DFT results

With r2SCAN+U, we obtain for BaCuOsO<sub>5</sub> (C2/c) a mean Bader atomic volume of barium of 22.6 Å^3, a mean Bader atomic volume of copper of 12.8 Å^3, a mean Bader atomic volume of osmium of 9.6 Å^3 and a mean Bader atomic volume of oxygen of 12.9 Å^3.
With r2SCAN+rVV10, we obtain for AgMgInTe<sub>3</sub> (Cm) a computed E<sub>P</sub> at the smallest direct gap of 1.64 eV.
Calculations on K<sub>2</sub>AgIrH<sub>6</sub> (P-3m1) with PBEsol0+SOC yield a C33 of 142.7 GPa, a C44 of 3.43 GPa and a Poisson's ratio from the Hill-averaged bulk and shear moduli of 0.282.
With DFT (r2SCAN), we obtain for YScMnNiIr (P4/nmm) a ΔH<sub>f</sub> of -0.56 eV per atom.
With r2SCAN + SOC, we obtain for BaAg<sub>2</sub>SiTe<sub>3</sub>Se (P1) (remark: The undoped crystal's own electrons and holes change the coefficient by 10 μV/K or more up to 10¹⁹ per cm³ at 600 K and up to 10¹⁹ at 900 K, and the second set's often at heavier doping and lower temperature too. Those values hang on the gap, and on giving electrons and holes the same relaxation time. r2SCAN usually makes a gap too narrow. HSE06 gives these bands a gap of 0.55 eV) an intrinsic σ/τ at 300 K of 0.014 ×10¹⁸ per Ω m s, an intrinsic σ/τ at 600 K of 0.30 ×10¹⁸ per Ω m s and an intrinsic σ/τ at 900 K of 1.1 ×10¹⁸ per Ω m s.
Calculations on C10H8Br2Cl2N2Pt (P-1) with r2SCAN+rVV10 yield a cell volume per atom of 12.8 A^3/atom.
Calculations on SnGeSi8 (R3m) with DFT (PBEsol) yield a G<sub>Hill</sub> of 48.41 GPa, an isotropic Young's modulus in the Voigt–Reuss–Hill (VRH) scheme of 121.3 GPa, a C11 of 148.5 GPa, a C12 of 52.57 GPa, a C13 of 41.19 GPa and a C33 of 170.7 GPa.
With DFT (r2SCAN), we obtain for Ti4SnN2Se (P-6m2) an ε<sub>1</sub> at 633 nm of -0.92 and a dielectric loss factor ε″ at 633 nm wavelength of 18.
Calculations on C<sub>8</sub>H<sub>6</sub>O<sub>5</sub>Pb (P2<sub>1</sub>/c) with r2SCAN+rVV10 yield an electron band mass of 2.20 mₑ.
With DFT (r2SCAN), we obtain for PtCuGa (C2/m) a reflectivity at 450 nm of 47 %, a reflectivity at 550 nm of 54 %, a reflectivity at 633 nm of 66 % and a reflectivity at 650 nm of 68 %.
With DFT (PBEsol), we obtain for Y2PtAg (Amm2) a lowest Γ-point phonon frequency excluding acoustic modes (imaginary reported as negative) of 79.55 cm^-1, a λ<sub>e</sub>-ph of 0.274 and an electronic mean free path at T = 300 K of 8.342 nm.
With DFT (r2SCAN), we obtain for TiSi(001)/Si(111) contact with Te dopant atoms on interfacial Si sites (0.49 × 10¹⁴ atoms per square centimeter) (remark: the contact is strongly strained; an idealized interface; this method failed its lab check) an interfacial segregation energy (Si bulk reference) of -1.63 eV and a segregation energy from bulk TiSi of -1.08 eV.
With DFT (r2SCAN), we obtain for quartz-type BAsO<sub>4</sub> (P3<sub>1</sub>21) a vibrational Helmholtz energy A<sub>vib</sub> at 50 K of 102 meV/atom, a vibrational Helmholtz energy A<sub>vib</sub> at 100 K of 101 meV/atom, a vibrational Helmholtz energy A<sub>vib</sub> at 200 K of 96 meV/atom, a vibrational Helmholtz energy A<sub>vib</sub> at 298 K of 85 meV/atom, a vibrational Helmholtz energy A<sub>vib</sub> at 600 K of 22 meV/atom and a vibrational Helmholtz energy A<sub>vib</sub> at 1000 K of -110 meV/atom.
Calculations on Ti<sub>2</sub>VAl<sub>2</sub> (Amm2) with DFT (r2SCAN) yield a minimum titanium–vanadium bond distance d<sub>min</sub> of 2.59 Å and a shortest Al–Al distance of 2.68 Å.
With DFT (r2SCAN), we obtain for TaNbCo (Fmmm) a density of states at the Fermi level of 0.79 per eV per atom.
With r2SCAN + SOC, we obtain for mobile holes (h⁺) in Zn<sub>2</sub>MoO<sub>4</sub>(TeO<sub>3</sub>) (P2<sub>1</sub>) (remark: The holes are so heavy that they may hop rather than move in bands, which the calculation assumes) a Seebeck coefficient α for a doping density of 1e+18/cm³ at 600 K of 823 μV K⁻¹, a Seebeck coefficient α for a doping density of 1e+19/cm³ at 600 K of 625 μV K⁻¹, a Seebeck coefficient α for a doping density of 1e+20/cm³ at 600 K of 427 μV K⁻¹ and a Seebeck coefficient α for a doping density of 1e+21/cm³ at 600 K of 228 μV K⁻¹.
With DFT (r2SCAN), we obtain for Ag<sub>2</sub>ZrF<sub>7</sub> (C2/c) a fully spin-polarised energy range at the top of the valence band of 0.14 eV and a fully spin-polarised energy range at the bottom of the conduction band of 3.55 eV.
With r2SCAN shifted to the HSE06 gap, we obtain for La<sub>2</sub>PN (P2/c) a computed absorption threshold measured from the band-gap energy of 0.05 eV, an E<sub>onset</sub> (direct absorption, α = 10/μm) of 1.73 eV, a direct contribution to the absorption coefficient at 589 nm of 19 per μm and an ideal PCE at 0.5 μm absorber thickness (direct transitions only) of 26.5 %.
Calculations on ordered Cs<sub>0.5</sub>Rb<sub>1.5</sub>O (Pn-3m) with r2SCAN+rVV10 yield an electric field gradient asymmetry η at the oxygen nucleus of 0.00, an abs(C<sub>Q</sub>) for O of 0.844 MHz and a highest zero-field quadrupole resonance frequency of the O nuclei of 0.253 MHz.
In experiments on GeP (C2/m), the band gap is 0.9 eV. Calculations on GeP (Cmc2<sub>1</sub>) with rev-vdW-DF2 yield a computed min. direct gap of 1.077 eV.
Calculations on Li<sub>3</sub>AuO<sub>3</sub> (P4<sub>2</sub>/mnm) with r2SCAN+rVV10 yield a modulus of rigidity (G) of 35 GPa and an E-modulus of 92 GPa.
With PET-OMAD-S (machine-learned potential), we obtain for ordered Sc<sub>0.125</sub>In<sub>0.75</sub>Ga<sub>0.125</sub>N (P3m1) a lowest Γ-point phonon frequency excluding acoustic modes (imaginary reported as negative) of 35.99 cm^-1, an average lattice thermal conductivity at 300 K of 40.81 W m⁻¹ K⁻¹, a κ<sub>ph</sub>(300 K) perpendicular to the c axis of 49.54 W m⁻¹ K⁻¹, a c-axis κ<sub>lat</sub> at 300 K of 23.34 W m⁻¹ K⁻¹ and a direction-averaged lattice contribution to the thermal conductivity at 300 K with every element isotopically pure of 41.20 W m⁻¹ K⁻¹.
With r2SCAN+U, we obtain for Mg7Mn5O12 (P3m1) a spacing between the uppermost valence band and the next one of like spin of 0.01 eV.
Calculations on AgBr₆Mn (C2/m) with hybrid DFT (HSE06) yield a computed energy band gap of 0.06 eV.